Calculated properties

PtRh4Co (#123) was studied in r2SCAN meta-GGA, where its optical absorption per unit volume of a small spherical particle in water between 400 and 700 nm equals 8.1 μm²/μm³ and its optical absorption per unit volume of a small spherical particle in water between 700 and 1350 nm equals 1.7 μm²/μm³.
Ge on Al's site in AlF3 (P4/nmm) (site 2c at 0.25 0.25 0.09) was studied in r2SCAN with HSE06 band edges, where its free-to-bound emission linewidth at 300 K (hole capture in charge state -1) equals 0.98 eV.
Within vdW-DF2, InAgTe2 (#121) (+0.5% (110) biaxial strain) is found to have a V/N of 40.3 Å^3/atom. Experiment gives unstrained InAgTe2 (I-42d) a volume of 33.02 Å³/atom (diffraction).
the KxNa1−xNbO3 (x = 0.5)/KxAg1−xNbO3 (x = 0.5) heterojunction, pseudomorphic on SrTiO3(001) was studied in a dielectric-dependent hybrid+SOC (remark: this method failed a lab check: barrier for electrons), where its conduction band offset E_c(second layer) − E_c(first layer) equals -0.046 eV.
AuRuTa2 (#129) was studied in r2SCAN meta-GGA, where its V/N equals 16.8 Å^3/atom.
LiZnSeCl (R3m) was studied in TASK (remark: doubtful), where its hole effective mass (harmonic mean over directions) equals 0.411 mₑ.
GaBaH4I (#12) was studied in r2SCAN shifted to the HSE06 gap, where its photon energy hν at the 1 per micron onset of direct absorption equals 4.62 eV, its calculated excess of the optical onset over the energy gap equals 0.62 eV, its photon energy hν at the 10 per micron onset of direct absorption equals 4.95 eV, its optical absorption coefficient for vertical transitions at a wavelength of 589 nm equals 0.00 per μm and its theoretical maximum power conversion efficiency of a 0.5 μm thick solar cell from direct absorption equals 0.0 %.
Ba3Ga2Sn7 (P2/m) was studied in r2SCAN meta-GGA, where its reflectance trough wavelength equals 450 nm and its reflectivity at the dip equals 56 %.